{"formula": "K3NaCr2O8", "sg": "P-3m1", "xc": "DFT-HSE06", "optical permittivity ε_opt": 2.65, "n": 1.63, "n_max − n_min": 0.015, "sub-bandgap reflectance": 0.057, "electronic polarizability volume [Å³ per formula unit]": 18.6, "lab value": "refractive index 1.736 (at 589 nm, greatest principal value)"}
{"formula": "Co₃Si(1 0 1) surface", "sg": "I4̄, no. 82", "xc": "DFT-r2SCAN", "specific surface energy [J/m2]": 2.1}
{"formula": "TlSe-type TlInTe₂", "xc": "r2SCAN+rVV10", "theoretical smallest direct gap [eV]": 0.93, "theoretical SOC-corrected band gap [eV]": 0.62, "lab value": "band gap 0.86 eV (indirect)"}
{"formula": "HfPd₅Zn", "sg": "P4/mmm, no. 123", "xc": "DFT-r2SCAN", "real part of the relative permittivity at 633 nm": 16, "ε2 at 633 nm": 16}
{"formula": "NbVO₄", "sg": "P2₁/c, no. 14", "xc": "r2SCAN+U", "CBM effective mass [mₑ]": 1.10}
{"formula": "La₁₂InSi₅", "sg": "Immm, no. 71", "xc": "DFT-r2SCAN", "In 5p PDOS per atom integrated over occupied states": 2.4, "normalized first moment of the occupied In 5p projected density of states about EF [eV]": -0.97, "Si 3p PDOS per atom integrated over occupied states": 2.8, "normalized first moment of the occupied Si 3p projected density of states about EF [eV]": -2.16}
{"formula": "NaLi₂CuF₆", "sg": "R3, no. 146", "xc": "DFT-r2SCAN", "electron density-of-states effective mass [mₑ]": 21, "effective DOS Nc (T = 300 K) [cm⁻³]": 2.4e+21, "spacing of the two lowest conduction bands in the spin channel of the CBM [eV]": 0.01, "hole effective mass [mₑ]": 34, "hole density-of-states effective mass [mₑ]": 25, "effective DOS Nv (T = 300 K) [cm⁻³]": 3.1e+21}
{"formula": "Cs₂SnCl₅I", "sg": "I4mm, no. 107", "xc": "r2SCAN+D3(BJ)", "theoretical min. direct gap [eV]": 1.957}
{"formula": "chalcostibite CuSbS₂", "sg": "Pnma, no. 62", "xc": "DFT-PBEsol", "lowest optical phonon frequency at Γ (imaginary shown as negative) [cm^-1]": 30.82, "mean phonon thermal conductivity κph at a temperature of 300 K [W m-1 K-1]": 3.180, "isotopically pure lattice thermal conductivity κ_pure at 300 K, averaged over x, y and z [W m-1 K-1]": 3.192, "lab value": "thermal conductivity 1.5 W/(m K) (300 K)"}
{"formula": "K₃Gd(BH₄)₆", "sg": "P2₁/c, no. 14", "xc": "DFT-r2SCAN", "E_f [eV per atom]": -0.4}
{"formula": "LaFe₂Ga₂", "sg": "I4/mmm, no. 139", "xc": "MACE-MPA-0 (machine-learned potential)", "E_f [eV per atom]": -0.2}
{"formula": "SrZn2(AsO4)2", "sg": "P21/c", "case": "La on Sr's site, in the growth that favours it most", "xc": "r2SCAN with HSE06 band edges", "formation energy with the Fermi level at midgap [eV]": 0.03}
{"formula": "GaSb/In0.4375Ga0.5625Sb on Al0.5Ga0.5Sb(001)", "xc": "HSE06 + SOC", "barrier height for electrons going from GaSb to In₀.₄₃₇₅Ga₀.₅₆₂₅Sb [eV]": -0.115, "barrier height for holes going from GaSb to In₀.₄₃₇₅Ga₀.₅₆₂₅Sb [eV]": -0.105, "theoretical band gap Eg of GaSb [eV]": 0.533, "theoretical band gap Eg of In₀.₄₃₇₅Ga₀.₅₆₂₅Sb [eV]": 0.313}
{"formula": "ScPtGa₄", "sg": "Cmcm, no. 63", "xc": "DFT-r2SCAN", "remark": "metallic, and in good metals electrons carry most of the heat", "Pugh's ratio B/G": 2.78, "longitudinal sound velocity [km/s]": 4.36, "speed of sound (transverse waves) [km/s]": 2.15, "average sound velocity [km/s]": 2.41, "Debye temperature [K]": 278, "theoretical minimum κL [W m-1 K-1]": 0.72}
{"formula": "BaZn₃Sn₄O₁₂", "sg": "Im3̄, no. 204", "case": "potassium substitutional on barium (K_Ba), at the defect's most favorable μ limit", "xc": "r2SCAN with HSE06 band edges", "defect formation energy at the valence band maximum (q = +1) [eV]": 1.09, "defect formation energy at the valence band maximum (q = 0) [eV]": 1.12, "defect formation energy at the valence band maximum (q = -1) [eV]": 1.90}
{"formula": "Ca₃La₂Y₂", "sg": "Cmmm, no. 65", "xc": "DFT-r2SCAN", "nearest-neighbour La–La distance [Å]": 3.29, "first-neighbor distance r(Ca–La) [Å]": 3.59, "nearest-neighbour Ca–Ca distance [Å]": 3.70, "nearest-neighbour Y–Y distance [Å]": 3.70}
{"formula": "GaBP₂", "sg": "P3m1, no. 156", "xc": "PET-OMAD-S (machine-learned potential)", "lowest optical phonon frequency at Γ (imaginary shown as negative) [cm^-1]": 109.5, "mean phonon thermal conductivity κph at a temperature of 300 K [W m-1 K-1]": 51.40, "lattice thermal conductivity κ⊥ (normal to c) at 300 K [W m-1 K-1]": 55.49, "κL,c(300 K) [W m-1 K-1]": 43.22, "isotopically pure lattice thermal conductivity κ_pure at 300 K, averaged over x, y and z [W m-1 K-1]": 54.53}
{"formula": "film of crystalline Ca on a-HfO₂", "xc": "DFT-r2SCAN", "remark": "a learned potential made the glass", "metal work function after separation from the dielectric [eV]": 2.967, "unrelaxed work of adhesion [J/m2]": 3.297}
{"formula": "Dy4Ni2InGe4", "sg": "C2/m", "xc": "DFT-r2SCAN", "L*": 76, "a* (CIELAB colour)": 0.00, "color parameter b*": 3, "colour coordinate C* (CIELAB)": 3}
{"formula": "Fe₂Co₃", "sg": "C2/m, no. 12", "xc": "DFT-r2SCAN", "spectral width of the hyperbolic regime [eV]": 0.00, "⟨ε2^inter⟩ (800–2500 nm)": 19}
{"formula": "Ca2Rh5ZnSi2", "sg": "P4/mbm", "xc": "DFT-r2SCAN", "L*": 79, "a* (CIELAB colour)": -1, "color parameter b*": 12, "colour coordinate C* (CIELAB)": 12}
{"formula": "Li₃Cr₃SiO₈", "sg": "R3̄m, no. 166", "xc": "r2SCAN+U", "VB1–VB2 splitting in the spin channel of the VBM [eV]": 0.02}
{"formula": "K3PS4", "sg": "Pnma", "xc": "r2SCAN+rVV10", "modulus of rigidity [GPa]": 11.9, "Young's modulus [GPa]": 30.2, "Poisson's ratio": 0.27, "ρ_calc [g/cm3]": 2.18, "bulk modulus of elasticity [GPa]": 22.2, "universal anisotropy index A^U": 0.15}
{"formula": "Sc₄In₃N₇", "sg": "I4/mmm, no. 139", "xc": "SOGGA11-X", "theoretical min. direct gap [eV]": 3.510, "median optical excitation energy [eV]": 8.470}